monoclinic ordered RuSb1.5P0.5 (Pm, monoclinic), temperature: 600 K; r2SCAN; ω at 50% κph accumulation: 75 cm-1; ω at 90% κph accumulation: 154 cm-1
zinc-blende Si0.5Ge0.5 (F-43m, cubic), under uniaxial strain of +1.2% in the [001] direction; Tersoff (force field); lowest zone-center optical phonon frequency (negative if imaginary): 438.5 cm-1
monoclinic barium tin telluride BaSnTe2 (P21/c, monoclinic), temperature: 300 K; r2SCAN+rVV10; a-axis lattice thermal conductivity of a single 100 nm grain: 0.88 W m⁻¹ K⁻¹; b-axis lattice thermal conductivity of a single 100 nm grain: 0.51 W m⁻¹ K⁻¹; phonon thermal conductivity in the c direction inside one 100 nm grain: 1.2 W m⁻¹ K⁻¹
orthorhombic hafnium molybdenum titanium nitride HfMoTi2N4 (Pmm2, orthorhombic); HSE06; calculated VBM–CBM gap: 0.00 eV
monoclinic tellurium disulfide (TeS2) (C2, monoclinic); r2SCAN+rVV10 and r2SCAN; conduction-band Fröhlich electron–phonon coupling constant: 0.395; electron polaron binding energy Ep: 9.0 meV; electron polaron mass: 0.82 mₑ; hole–LO-phonon Fröhlich coupling αh: 0.365; hole-polaron binding energy Eb: 8.4 meV; hole polaron effective mass: 0.50 mₑ
tetragonal PbMgSeTe (P4mm, tetragonal); PBEsol (remark: without LO-TO splitting); maximum zone-center phonon frequency (no LO-TO splitting): 199 cm-1
monoclinic iron niobium telluride FeNbTe3 (P21/m, monoclinic), start: HSE06; G0W0 from HSE06; splitting between majority- and minority-spin conduction band edges in HSE06-based G0W0: 0.00 eV; valence band edge spin splitting (HSE06+G0W0): 0.00 eV
orthorhombic CoNi14Pt intermetallic (Amm2, orthorhombic); r2SCAN; volume magnetization μ0M: 0.83 T; spin polarisation at the Fermi level: -75 %
monoclinic LaRhAu2 intermetallic (C2/c, monoclinic); r2SCAN; mean ε2 over 800–2500 nm (interband only, no Drude term): 29
LuAg6O8Cl (Fm-3m); r2SCAN; interband imaginary permittivity ε″ at 3 eV: 5.3; interband imaginary permittivity ε″ at 5 eV: 1.5
monoclinic Cu9O2(SeO3)4Cl6 (C2/m, monoclinic); r2SCAN; energy above hull (E_hull): 4 meV atom⁻¹; atomization energy per atom: 3.59 eV atom⁻¹; mass density: 4.16 g/cm^3
rubidium pentasulfide (001)/HgCdO2(100) junction; r2SCAN+rVV10 with HSE06 band edges; VBO (Rb2S5 relative to HgCdO2): 0.529 eV; CBO (Rb2S5 relative to HgCdO2): 1.44 eV
B2Cl3I3 (Pm), at 3 GPa; r2SCAN+D3(BJ); lowest zone-center optical phonon frequency (negative if imaginary): 39.24 cm-1
triclinic C22H28Cd2Cl2N4O6 (P-1, triclinic); r2SCAN+rVV10; conduction-band effective mass at 17° to the b direction: 0.82 mₑ; electron effective mass in a direction tilted 16 degrees from the a axis: 5.5 mₑ
tetragonal lead titanium ruthenium oxide Pb16Ti15RuO48 (I4/mmm, tetragonal); r2SCANh; ΔEf: -2.44 eV atom⁻¹
rhombohedral lead europium bromide PbEuBr4 (R-3m, rhombohedral); r2SCAN+rVV10; average net Bader charge per Pb atom: 1.19 e; average net Bader charge per Eu atom: 1.53 e; average net Bader charge per Br atom: -0.68 e
orthorhombic Zn3Ir3Co2 intermetallic (Pmmn, orthorhombic), 2:2 superlattice; MACE-MPA-0 (machine-learned potential); atomic volume: 13.4 Å³ per atom
rhombohedral calcium zirconium tantalum nitride Ca4ZrTa3N8 (R-3m, rhombohedral); r2SCAN; partial DOS of Ca 3d states at EF per eV and Ca atom: 0.17; partial DOS of Zr 4d states at EF per eV and Zr atom: 0.41; partial DOS of Ta 5d states at EF per eV and Ta atom: 0.70; partial DOS of N 2p states at EF per eV and N atom: 0.11
orthorhombic nickel platinum antimonide Ni5Pt2Sb (Fmmm, orthorhombic); r2SCAN; ΔEf: -0.09 eV atom⁻¹
Ag7PS6 (P213); r2SCAN; n-type DOS effective mass: 0.23 mₑ; effective DOS Nc (T = 300 K): 2.8e+18 per cm³; energy offset of the second conduction band from the first: 0.56 eV; effective mass (holes): 4.9 mₑ; hole DOS effective mass: 9.4 mₑ; VB effective density of states at 300 K: 7.3e+20 per cm³
Ca6Se3Te2S (C2/m); MACE-MPA-0 (machine-learned potential); compression modulus: 43 GPa
orthorhombic ZnInAsTe (I212121, orthorhombic); r2SCAN+rVV10; shear elastic modulus: 26 GPa; Young's modulus: 67 GPa
trigonal strontium uranium tantalum oxide SrUTaO6 (P-31c, trigonal); HSE06; calculated lowest direct bandgap: 3.63 eV
trigonal cadmium mercury zinc sulfide CdHg3Zn4S8 (P3m1, trigonal), V_Zn⁰ (site 4 of 4), 48-atom supercell; HSE06; calculated E_gap (HOMO-LUMO): 0.000 eV
V6CoAs (Pm-3); r2SCAN; interband imaginary permittivity ε″ at 3 eV: 18; interband imaginary permittivity ε″ at 5 eV: 12
monoclinic PSeS3 (P21/c, monoclinic); HSE06; calculated VBM–CBM gap: 2.54 eV
monoclinic Mn2Pd3Au4 intermetallic (C2/m, monoclinic); r2SCAN (remark: metallic, and in good metals electrons carry most of the heat); Pugh's ratio B/G: 3.27; longitudinal wave velocity: 3.91 km/s; transverse sound velocity: 1.82 km/s; average sound velocity: 2.05 km/s; ΘD: 242 K; minimum phonon thermal conductivity: 0.66 W m⁻¹ K⁻¹
trigonal actinium nickel rhenium oxide AcNiReO6 (P312, trigonal); r2SCAN+U; ΔEf: -2.31 eV atom⁻¹
orthorhombic cesium zinc phosphide CsZnP (Cmce, orthorhombic); HSE06; calculated lowest direct bandgap: 1.46 eV; calculated band gap with SOC: 1.45 eV
rock-salt rubidium hydride, V_H, in equilibrium with the competing phases the host would decompose into; r2SCAN+rVV10 with HSE06 band edges; E_form (EF at midgap): 0.03 eV
orthorhombic barium terbium sulfide BaTb2S4 (Pnma, orthorhombic); r2SCAN+rVV10; electron band mass: 0.51 mₑ
tetragonal Ta5Ga3 intermetallic (I4/mcm, tetragonal); r2SCAN; ΔEf: -0.33 eV atom⁻¹ [lab value: formation enthalpy = -226.4 kJ/mol, or -0.2933 eV/atom (powder, direct synthesis calorimetry at 1373 K)]